First-principles data

Compound	Space group	System	Theory	Remark	Result	expt.
CsBiGeO4	P21/m	-	DFT-r2SCAN	-	Ge 4s orbital occupancy per atom 0.6; centre of gravity of the occupied Ge 4s states with respect to the top of the valence band -6.48 eV; Ge 4p orbital occupancy per atom 1.0; centre of gravity of the occupied Ge 4p states with respect to the top of the valence band -3.72 eV; O 2p orbital occupancy per atom 5.0; centre of gravity of the occupied O 2p states with respect to the top of the valence band -2.10 eV	-
Nb3S2Te4	P3m1	-	GAM	doubtful: it includes the strain energy of another functional's geometry	heat of formation -0.22 eV atom⁻¹	-
a-Si-Al-O-N (cation ratio Si:Al = 87:13, N/(N+O) = 0.43)	-	-	r2SCAN+rVV10	a learned potential made the glass	density 2.72 g/cm³	-
CS14	R-3m	at 6 GPa	PBEsol+D3(BJ)	without LO-TO splitting	highest Γ-point phonon frequency 1520 1/cm	-
hafnium tin fluoride (HfSnF6)	C2/m	-	DFT-r2SCAN	-	principal component of the electric field gradient at the hafnium site 0.18 ×10²¹ V/m²; EFG asymmetry parameter η at the Hf site 0.13; abs(CQ) for Hf 14.7 MHz; highest-frequency Hf NQR line 3.14 MHz; principal component of the electric field gradient at the tin site 0.144 ×10²¹ V/m²; EFG asymmetry parameter η at the Sn site 0.06	-
calcium titanium iridium silicide (CaTiIr2Si)	I-4m2	-	DFT-r2SCAN	-	bulk modulus B0 147 GPa	-
strontium platinum zinc silicide (Sr2Pt4ZnSi3)	P-4m2	-	DFT-r2SCAN	-	lowest mode Grüneisen parameter among Γ-point phonons above 50 cm⁻¹ 0.71; Grüneisen parameter γ of the highest Γ-point mode 1.55; frequency shift per unit pressure of the highest Gamma-point phonon 4.11 cm⁻¹ per GPa; frequency of the highest optical mode at q = 0 neglecting LO–TO splitting 331 1/cm; pressure slope dν/dP of the highest-wavenumber Raman band 4.11 cm⁻¹ per GPa; bulk modulus K under hydrostatic loading 125 GPa	-
Co–Fe–B metallic glass (63 at.% Co, 26 at.% Fe and 11 at.% B)	-	-	DFT-r2SCAN	a learned potential made the glass	density 8.26 g/cm³	-
cesium protactinium neptunium selenide (Cs2PaNpSe4)	P2/m	-	r2SCAN+rVV10	-	calculated E_gap with SO coupling 0.00 eV	-
ZnMoF6	-	Nb substituting for Mo in a sheet, 1 in 4	r2SCAN+rVV10	-	work function φ 5.89 eV	-
MnFe2Co9	P4/mmm	Ni substituting for Fe, 25% Ni	r2SCAN+rVV10	-	electronic density of states near the Fermi level (within about 0.4 eV) 0.715 states/eV per atom; spin polarisation of the electronic states near the Fermi level -62.76 %; net spin magnetization integrated over the cell 49.01 μ_B; largest atomic spin magnetic moment 3.617 μ_B	-
MnPt2 intermetallic	Cmcm	-	DFT-r2SCAN	-	magnitude of ms(Mn) with SOC 4.01 μ_B	-
C14H18Ag2Br4N2	P21/c	-	r2SCAN+rVV10 shifted to the HSE06 gap	-	zero-frequency electronic refractive index 1.79; high-frequency dielectric constant ε∞ 3.20; RI at 589 nm 1.83; Δn (long-wavelength limit) 0.162; refractive-index anisotropy at 589 nm 0.179; Abbe's number 22	-
hafnium molybdenum titanium oxide (Hf2MoTiO8)	C222	-	PET-OMat-S (machine-learned potential)	-	atomic volume 13.4 Å³ per atom	-
KV2O4(IO3)3	Ima2	-	r2SCAN+D4	-	heat of formation -1.30 eV atom⁻¹	-
scheelite-type BaWO4	I41/a	Pb at the W position, 25% Pb-doped	DFT-PBEsol	-	calculated largest spacing between adjacent energy levels near the Fermi level 2.243 eV; calculated occupied-unoccupied gap 0.022 eV	-
CuMoO3F2	P21/m	-	DFT-HSE06	-	calculated E_gap 4.12 eV	-
CuPt-ordered InAs0.5P0.5	-	-	r2SCAN+rVV10 and r2SCAN	-	electron–LO-phonon coupling constant αe 0.075; polaronic binding energy of a conduction electron 2.7 meV; electron-polaron mass m_pol 0.043 m0; hole Fröhlich coupling constant 0.217; binding energy of the hole polaron 7.7 meV; m* (hole polaron) 0.36 m0	-
silver mercury iodide (Ag2HgI4)	I-4	-	r2SCAN+rVV10	-	highest lattice vibrational frequency 134 1/cm; highest zone-center longitudinal optical phonon frequency 134 1/cm; phonon band centre 75 1/cm; equivalent Debye temperature for the first phonon frequency moment 144 K; widest gap in the phonon density of states 29 1/cm; energy of zero-point lattice vibrations 13.9 meV per atom	Debye temperature = 82 K (from elastic constants, longitudinal and transverse sound velocities)
zinc beryllium selenide (ZnBe2Se3)	Cc	Se-on-Zn antisite	r2SCAN with HSE06 band edges	-	zero-phonon line for hole capture in charge state -1 2.05 eV; reorganization energy for hole capture by the q = -1 defect 1.03 eV; average phonon energy for hole capture in charge state -1 20 meV; lower bound to the Huang-Rhys S factor for hole capture at a centre in charge state -1 50.3; classical energy barrier for hole capture by multiphonon emission at charge -1 0.25 eV; peak emission energy Eem for hole capture at charge -1 (if radiative) 1.02 eV	-
ScZn2Al2 intermetallic	I4/mmm	-	DFT-r2SCAN	-	calculated E_gap 0.00 eV	-
lanthanum iridium silicide (La3Ir3Si7)	Amm2	-	DFT-r2SCAN	-	heat of formation -0.96 eV atom⁻¹	-
α-BeCl2	-	H interstitial	DFT-HSE06	-	(+/−) level relative to the valence band maximum 3.74 eV; (+/−) level's depth below the conduction band minimum 4.11 eV	-
Fe3Ir	P2/m	-	DFT-r2SCAN	-	D(EF) 0.36 per eV per atom	-